Tables give the first ionization energy of bismuth as 7.29 eV.

The first ionization energy of the arsenic atom is 9.79 eV.